First-principles data

Calculations on YGe2 [Cmcm] with r2SCAN yield an energy of formation of -0.66 eV/atom.

With r²SCAN+rVV10, we obtain for KInIBr3 [Cc] an energy of formation of -1.24 eV/atom.

When TiSe (phase not stated) is measured, the formation enthalpy is -222 kJ/mol (298.15 K, provisional value, uncertainty 42 kJ/mol, phase homogeneity range uncertain, calorimetry). With r²SCAN+rVV10, we obtain for NiAs-type TiSe an energy of formation of -1.27 eV/atom.

Calculations on FeCoGeAs [P2_1/c] with r2SCAN yield an energy of formation of -0.09 eV/atom.

In experiments on Ba(N3)2 (P21/m), the formation enthalpy is -22.26 kJ/mol (thermochemical measurement). Calculations on Ba(N3)2 [C2/m] with HSE06 yield an energy of formation of -0.02 eV/atom.

Calculations on ZnC4O4 [C2/m] with r2SCAN yield an energy of formation of -0.70 eV/atom.

With r2SCAN, we obtain for MgNiAs [F-43m] an energy of formation of -0.45 eV/atom.

With PBE, we obtain for LiCa3 [Pm-3m] an energy of formation of 0.06 eV/atom.

With PET-MAD-S 1.6+D3(BJ) (machine-learned potential), we obtain for B2NP [P-4m2] an energy of formation of -0.49 eV/atom.

Calculations on PaAuZn [P6_3/mmc] with r2SCAN yield an energy of formation of -0.40 eV/atom.

With PBEsol, we obtain for ThNiGeSi [Cmcm] an energy of formation of -0.84 eV/atom.

With r2SCAN, we obtain for TiGeSi [Fdd2] an energy of formation of -0.44 eV/atom.

Calculations on RuB2 [Fddd] with optB88-vdW (remark: doubtful: it includes the strain energy of another functional's geometry) yield an energy of formation of -0.12 eV/atom.

With r2SCAN, we obtain for CoBO3 [C2/c] an energy of formation of -1.88 eV/atom.

Calculations on LiNi2O4 [P2/m] with r2SCAN yield an energy of formation of -1.30 eV/atom.

As measured, Pd2Si (P-62m) has a formation enthalpy of -240 kJ/mol (298 K). With PBE, we obtain for Pd2Si [Fm-3m] (remark: doubtful: it includes the strain energy of another functional's geometry) an energy of formation of -0.56 eV/atom.

As measured, ZnMoO4 (P-1) has a formation enthalpy of -1.9687 eV/atom. Calculations on ZnMoO4 [I-4] with r2SCAN yield an energy of formation of -1.94 eV/atom.

With r2SCAN, we obtain for Re2O5 [P2/m] (spin-unpolarized) an energy of formation of -1.64 eV/atom.

With r2SCAN, we obtain for CoAsTe [Pmn21] an energy of formation of -0.21 eV/atom.

Measurements on Ti2Ga (P63/mmc) find a formation enthalpy of -117 kJ/mol (by high-temperature direct synthesis calorimetry). With PBE, we obtain for Ti2Ga [P6_3/mmc] (remark: doubtful: it includes the strain energy of another functional's geometry) an energy of formation of -0.39 eV/atom.

Calculations on MgHgSe2 [P3m1] with r2SCAN yield an energy of formation of -0.84 eV/atom.

Calculations on NaNi2AlO6 [P2/c] with r²SCAN+rVV10 yield an energy of formation of -1.75 eV/atom.

Calculations on Li2Mg2S3 [P63/mmc] with r2SCAN yield an energy of formation of -1.57 eV/atom.

With r²SCAN+rVV10, we obtain for Na2Se3 [Cmc2_1] an energy of formation of -0.78 eV/atom.